Calculated properties

| formula | space group | case | functional | remark | highest Γ-point phonon frequency [cm-1] | observed |
|---|---|---|---|---|---|---|
| Sc4AlN5 | I4/m, tetragonal | - | PBEsol | without LO-TO splitting | 593 | - |
| RhPtAl2 | Cmmm | - | SevenNet-0 (machine-learned potential) | doubtful: it relaxed to a cell whose proportions differ from the given one's by over 8%; without LO-TO splitting | 257 | - |
| Sc2S | P-3m1, trigonal | +1.2% uniaxial strain along [1-100] | WC | without LO-TO splitting | 345 | - |
| C10H10Cl2CdN6O2 | P-1 | at 1 GPa | rVV10 | without LO-TO splitting | 3417 | - |
| Ta2Ti3Mn | R-3m, rhombohedral | - | r2SCAN | without LO-TO splitting | 362 | - |
| W2MoS6 | Cm, monoclinic | - | GFN1-xTB (tight binding) | doubtful: it relaxed to a cell whose proportions differ from the given one's by over 8%; without LO-TO splitting | 436 | - |
| D019 WCo3 | P6_3/mmc, hexagonal | +1.5% biaxial strain in the (10-10) plane | EAM (force field) | without LO-TO splitting | 315 | - |
| LaAu2Si2 | I4/mmm, tetragonal | - | optPBE-vdW | without LO-TO splitting | 406 | - |
| RbKBa2Sb2 | P-6m2, hexagonal | - | SevenNet-l3i5 (machine-learned potential) | without LO-TO splitting | 95 | - |
| Hf2MoIn | P4/mmm, tetragonal | at 4 GPa | r2SCAN | without LO-TO splitting | 205 | - |
| K2SrCr2O8 | R-3m, rhombohedral | - | r2SCAN | has imaginary modes; without LO-TO splitting | 965 | - |
| Ba2B2O5 | P21/c | - | r2SCAN | without LO-TO splitting | 1364 | - |
| Zr2Nb3Cr | R-3m, rhombohedral | - | PET-OMat-S (machine-learned potential) | without LO-TO splitting | 291 | - |
| La3AuGa2 | P4/mmm, tetragonal | - | PET-MAD-S 1.6 (machine-learned potential) | without LO-TO splitting | 130 | - |
| Fe2Si | P-3m1, trigonal | +1% biaxial strain in the (0001) plane | PBEsol | without LO-TO splitting | 359 | - |
| brucite (Mg(OH)2) | - | - | r2SCAN+rVV10 | has imaginary modes; without LO-TO splitting | 3824 | highest zone-centre phonon = 3697 cm⁻¹ (brucite, powder, FTIR) |